Computed values

compound  symmetry  case  theory  remark  result  observed
EuPd$_2$AuSb  P4/nmm  -  DFT (r2SCAN)  -  density 10.44 g/cm³; cohesive energy 3.95 eV/atom; states at Fermi level 0.67 per eV per atom  -
SrCrSb  P4/nmm  transition: Néel  r2SCAN fit to orders, Monte Carlo  -  Néel temperature by the fit to orders 663 K  -
SnF$_3$  R$\bar{3}$  -  r2SCAN+rVV10 with independent particles and HSE06's gap, at long wavelengths  -  long-wave birefringence by independent particles 0.024; long-wave refractive index by independent particles 1.65  -
rutile SnO2  P42/mnm  at 1.5 GPa  DFT-LDA  -  volume 12 Å³/atom  SnO2 (P42/mnm) at ambient pressure: volume = 11.91 Å³/atom (diffraction)
TaCoB  P$\bar{6}$2m  ISPIN = 1  DFT (PBE)  -  volume 11 Å³/atom  -
ZrGeO4  I41/a  -  DFT (r2SCAN)  -  theoretical band gap 4.6 eV  -
3C-silicon carbide  -  uniaxially strained by -3% along [001], zero transverse strain  DFT-LDA  doubtful: the result may have an error that comes from the set-up or the analysis  mean electron mass 0.30 m_e  unstrained SiC (zincblende, F-43m): electron mass = 0.31 m_e
Ba$_2$Mn$_3$CoAs$_4$  C2/c  -  DFT (r2SCAN)  -  density 5.82 g/cm³; cohesive energy 3.86 eV/atom; states at Fermi level 0.045 per eV per atom  -